Calculated properties

According to DD-RSH-CAM, r-BN [R3m, no. 160] has a calculated smallest direct gap of 7.299 eV. As measured, BN (hexagonal layered, P63/mmc) has a smallest direct gap of 6.36 eV (film, 300 K, photocurrent excitation spectroscopy).

According to GAM, Cd3Mg3S4Se2 [P3m1, no. 156] (ε_biax = -3% in the (0001) plane) has a calculated smallest direct gap of 1.256 eV.

At the HSEsol level, Al3P2Sb [I-4m2, no. 119] (ε_biax = -1% in the (001) plane) shows a calculated smallest direct gap of 1.796 eV.

According to RS-DDH, C5H4F2OS2 [C2/c, no. 15] ((100) in-plane biaxial strain of +1.5%, no out-of-plane cell relaxation) has a calculated smallest direct gap of 6.464 eV.

According to DFT (r2SCAN), Ga2Al3N5 [Imm2] (+2.25% shear strain between [001] and [100]) has a calculated smallest direct gap of 3.570 eV. Experimentally, Al0.6Ga0.4N (alloy, wurtzite, P63mc) has a band gap of 4.72 eV (film, 295 K, optical transmission).

According to hybrid DFT (HSE06), HfMg2GeO6 [R3, no. 146] (uniaxial [0001] strain of +1.2%) has a calculated smallest direct gap of 5.962 eV, a hole mass (harmonic mean over directions) of 1.526 m_e, an energy relative to the unstrained cell of 0.970 meV/atom and a uniaxial stress, positive in tension of 2.715 GPa.

According to MN12-SX, Al2SSe2 [I41md] (at 2 GPa) has a calculated smallest direct gap of 3.400 eV and a median energy of the optical transitions of 7.258 eV.

At the hybrid DFT (HSE06) level, TaK3S2Se2 [Fmm2, no. 42] shows a calculated smallest direct gap of 3.174 eV.

At the DFT (r2SCAN) level, ReNa3O4 [I-42m, no. 121] shows a calculated smallest direct gap of 2.169 eV.

At the hybrid DFT (HSE06) level, HfSnSi2O8 [Cmmm, no. 65] (cell parameters taken from SnGeSi2O8) shows a calculated smallest direct gap of 5.463 eV.

According to TPSSh, ordered LaAlTe0.5Se1.5 [Pm, no. 6] (cell parameters taken from La2Ga2TeSe3) has a calculated smallest direct gap of 1.149 eV.

According to DFT (r2SCAN), β-cristobalite-type GeO2 [I-42d, no. 122] ((001) in-plane biaxial strain of +3%, no out-of-plane cell relaxation) has a calculated smallest direct gap of 4.520 eV. Measurements on unstrained GeO2 (rutile, P42/mnm) find a band gap of 4.68 eV.

At the DFT (LDA) level, Ga2InP3 [I-4m2, no. 119] (under 4 GPa) shows a calculated smallest direct gap of 1.335 eV.

At the hybrid DFT (HSE06) level, TiSiC2 [P-4m2] (at 4.5 GPa) shows a calculated smallest direct gap of 1.536 eV.

According to HSE06+D3(BJ), C5H6O2 [P2_1/c, no. 14] (under 4.5 GPa) has a calculated smallest direct gap of 3.808 eV.

According to LAK, NaIrS2 [P-3m1] has a calculated smallest direct gap of 1.803 eV.